DFT results

Within r2SCAN+rVV10, UIClF (R3m) is found to have a magnitude of the spin contribution to the uranium magnetic moment in the presence of SOC of 2.39 Bohr magnetons. K$_{3}$Ag(SO$_{4}$)$_{2}$ (P$\bar{3}$m1) was studied in r²SCAN, where its mean Bader effective charge Q$_{B}$ of K equals 0.89 e, its mean Bader effective charge Q$_{B}$ of Ag equals 0.79 e, its mean Bader effective charge Q$_{B}$ of S equals 4.04 e and its mean Bader effective charge Q$_{B}$ of O equals -1.44 e. A neutral Ir interstitial in Ca3Ir2Ga (R-3c) (24-atom cell) was studied in HSE, where its density of electronic states g(E) within roughly 0.4 eV on either side of the Fermi level equals 0.363 states/eV per atom. C$_{7}$H$_{16}$N$_{2}$O$_{4}$ (P2$_{1}$) was studied in r²SCAN, where its r2SCAN gap without SOC equals 5.26 eV. Li$_{4}$NpO$_{5}$ (I4/m) was studied in r2SCAN+rVV10, where its mean free path above which phonons carry half of the heat at 300 K (Boltzmann transport, r²SCAN) equals 28.7 nm and its four-phonon (4ph) share of scattering among the phonons responsible for heat transport at 300 K from the Peierls–Boltzmann equation in r2SCAN equals 9.2 %. Within r2SCAN+rVV10, the v_{S} (q = 0) defect (next to 1 Sr and 3 Y) in ordered Sr0.5Ca0.5Y2S4 (No. 160) (28-atom cell) is found to have a theoretical maximum gap around the Fermi energy of 2.102 eV and a theoretical gap between the highest occupied and lowest unoccupied levels of 0.614 eV. Within r²SCAN, ThCr2Si2-type PrNi$_{2}$As$_{2}$ (I4/mmm) is found to have a width of the hyperbolic frequency range of 0.00 eV and a mean interband ε″ (800–2500 nm) of 31. Within HSE, a native Zr interstitial (Zr$_{\mathrm{i}}$) in Lu$_{2}$ZrO$_{5}$ (Cmcm) is found to have a trap level E$_{t}$ − E$_{v}$ (0/+1) of 4.84 eV, a trap depth E$_{c}$ − E$_{t}$ (0/+1) of 0.96 eV, a trap level E$_{t}$ − E$_{v}$ (-1/0) of 5.46 eV, a trap depth E$_{c}$ − E$_{t}$ (-1/0) of 0.34 eV, a trap level E$_{t}$ − E$_{v}$ (-2/-1) of 5.66 eV and a trap depth E$_{c}$ − E$_{t}$ (-2/-1) of 0.14 eV. B6Sb5P (P31m) (+4.5% shear strain between [11-20] and [0001]) was studied in HSE, where its theoretical minimum direct band gap equals 1.606 eV. BaCaCdCl$_{6}$ (P$\bar{3}$1c) was studied in r2SCAN+rVV10, where its conduction-band density-of-states effective mass equals 0.62 m0, its effective conduction band density of states (300 K) equals 1.2e+19 cm^-3, its gap to the next-higher conduction band equals 0.28 eV, its effective hole mass equals 12 m0, its valence band DOS mass equals 16 m0 and its N$_{v}$ at 300 K equals 1.5e+21 cm^-3. Within r²SCAN, La$_{2}$Rh$_{2}$Ge$_{3}$ (Cmcm) is found to have a shortest Ge–Ge distance of 2.54 angstrom, a Rh–Ge nearest-neighbor distance of 2.60 angstrom, a La–Rh nearest-neighbor distance of 3.03 angstrom and a La–Ge nearest-neighbor distance of 3.07 angstrom. Within r²SCAN, SrAuSn (C2/m) is found to have a V$_{zz}$ at the Sr nucleus of 1.69 ×10²¹ V/m², a (V$_{xx}$ − V$_{yy}$)/V$_{zz}$ at the Sr site of 0.71, a magnitude of e²qQ/h at the Sr site of 12.4 MHz, a highest nuclear quadrupole resonance frequency of strontium of 1.98 MHz, a V$_{zz}$ at the Sn nucleus of 14.4 ×10²¹ V/m² and a (V$_{xx}$ − V$_{yy}$)/V$_{zz}$ at the Sn site of 0.13. K2ClBr (P4/mmm) was studied in HSE06+BSE, where its electron–hole binding energy of the lowest direct excitonic state equals 1.011 eV, its lowest bright exciton energy equals 4.863 eV and its RI at 589 nm (incl. excitons) equals 1.746. CaScAu4Al2 (R-3m) was studied in r²SCAN, where its ε′(633 nm) equals -9.7 and its imaginary permittivity ε″ at 633 nm equals 12. Within r²SCAN, trigonal barium silicide is found to have an atomic volume of 26 Å³ per atom. Experimentally, it has a volume of 25.20 Å³/atom (diffraction). Within r2SCAN+rVV10, Ag$_{2}$TeCl$_{6}$ (P$\bar{3}$1m) is found to have an E$_{f}$ of -0.7 eV/atom.